Calculated properties

| crystal | space group | case | functional | remark | result | experiment |
|---|---|---|---|---|---|---|
| NiSiGe | P4/mmm | - | MACE-MPA-0 (machine-learned potential) | - | volume 15 Å³/atom | - |
| C2Y3 | P-3m1, No. 164 | - | r2SCAN+rVV10 | - | elastic tensor component C11 169 GPa; elastic tensor component C12 46.5 GPa; elastic tensor component C13 14.9 GPa; elastic tensor component C33 81.1 GPa; elastic tensor component C44 10.7 GPa; elastic tensor component C14 -2.0 GPa | - |
| YAg5Al2 | Immm | - | DFT (r2SCAN) | - | absorptive part of the interband relative permittivity at 0.5 eV 93; absorptive part of the interband relative permittivity at 0.75 eV 47; absorptive part of the interband relative permittivity at 1 eV 29; absorptive part of the interband relative permittivity at 1.25 eV 23; absorptive part of the interband relative permittivity at 1.5 eV 15; absorptive part of the interband relative permittivity at 2 eV 8.2 | - |
| LaPt5 | P6/mmm, No. 191 | - | DFT (r2SCAN) | - | calculated E_gap 0.0 eV | band gap 0 eV (CaCu5 type, a metal, no gap) |
| O3SnSr | Imma, No. 74 | under biaxial strain of +2% in the (100) plane | DFT-PBEsol | - | median ħω of optical transitions 7.889 eV; half-trace of the in-plane stress tensor (compression negative) 5.806 GPa | - |
| GaLaMgPt2 | I-4m2, No. 119 | - | DFT (r2SCAN) | - | mean Bader charge on lanthanum atoms 1.66 e; mean Bader charge on magnesium atoms 1.57 e; mean Bader charge on platinum atoms -1.73 e; mean Bader charge on gallium atoms 0.22 e | - |
| Ba3O6S | Fm-3m, No. 225 | - | DFT (r2SCAN) | - | E_f -2.3 eV per atom | - |
| RuSSb | P2_1/c, No. 14 | - | PBEsol, with HSE06's band energies | - | full-matrix-element hole mobility along the axis where it is largest 260 cm²/Vs; magnitude of the thermoelectric power α for hole doping of 10¹⁸ cm⁻³ within that model 450 μV/K; hole density-of-states effective mass (HSE06 bands) 1.09 m_e; μ(m*_DOS/m_0)^(3/2) for electrons 58 cm²/Vs; hole mobility weighted by the density-of-states effective mass to the power 3/2 190 cm²/Vs; μ_amb 34.2 cm²/Vs | - |
| CsCl-type PdYb | - | - | DFT (r2SCAN) | - | volume 21 Å³/atom | volume 20.48 Å³/atom (diffraction) |
| CaRhPd2In4 | R-3m | - | DFT (r2SCAN) | - | Pd quadrupolar coupling magnitude 7.83 MHz; maximum palladium nuclear quadrupole resonance (NQR) frequency 2.35 MHz | - |
| Sc5Zn4Zr | P4/mmm, No. 123 | - | DFT (r2SCAN) | - | Δ_SC 0.17 meV; relative spread of the superconducting gap 100 %; λ_L 71 nm; ξ 260 nm; γ (with electron-phonon mass enhancement) 29 mJ/(K² mol of formula units); DOS at E_F summed over both spin channels 0.81 per eV per atom | - |
| Br6Li2NaSb | R-3, No. 148 | - | r2SCAN+D3(BJ)-ATM | - | E_f -1.5 eV per atom | - |
| C2O6PuTl | C2/c, No. 15 | - | r2SCAN+U | - | energy above the ground-state hull 0.0 meV atom⁻¹; D_calc 6.53 g cm⁻³ | - |
| C2H9AgN2O2 | P2_1/c, No. 14 | - | hybrid DFT (HSE06) | - | calculated smallest direct gap 4.52 eV; calculated band-gap energy (incl. SOC) 4.51 eV | - |
| Au6BaGe2 | P4/mmm, No. 123 | - | DFT (r2SCAN) | - | volume-normalised absorption cross-section of a small spherical particle in water over 400–700 nm 17 μm²/μm³; volume-normalised absorption cross-section of a small spherical particle in water over 700–1350 nm 5.0 μm²/μm³ | - |
| GeSc | Cmcm, No. 63 | - | DFT (r2SCAN) | - | elastic tensor component C11 172 GPa; elastic tensor component C12 41.1 GPa; elastic tensor component C13 81.6 GPa; elastic tensor component C22 224 GPa; elastic tensor component C23 25.4 GPa; elastic tensor component C33 185 GPa | - |
| Sr3Fe3TaSi2O14 | P321 | - | r2SCAN+U | - | absolute value of the spin moment μ_S at the Fe site (SOC included) 3.82 μ_B; total spin moment M_spin with spin–orbit coupling (SOC) 5.00 μB per formula unit | - |
| Ga2LaSc | P4/mmm, No. 123 | +1% strain applied along the [001] axis | DFT (r2SCAN) | - | volume 23 Å³/atom | - |
| Ba2SiSe4 | P21/m | Al on Si's site, in the growth that favours it most | r2SCAN+rVV10 with HSE06 band edges | further charges may be stable | formation energy with the Fermi level at midgap -0.36 eV | - |
| C17H19NO2S | Cc | - | hybrid DFT (HSE06) | - | calculated E_gap 3.8 eV | - |
| S4SnTe | P2/m, No. 10 | two-dimensional crystal, thickness of 4 layers | rVV10 | - | cleaving energy 0.4 J/m^2 | - |
| Fe4NbTi | P-3m1, No. 164 | - | DFT (r2SCAN) | - | K_0 154 GPa | - |
| amorphous Si49Al22B21Zn8 oxide | - | - | r2SCAN+rVV10 | a learned potential made the glass | material density 2.477 g cm⁻³; Young's modulus 61.785 GPa; mean cation coordination number 3.834; mean bond distance 1.648 Å; formation energy per atom -2.823 eV per atom | - |
| As2Cl | C2/m, No. 12 | (20-1) face | r2SCAN+rVV10 | - | specific surface energy 0.1 J/m^2 | - |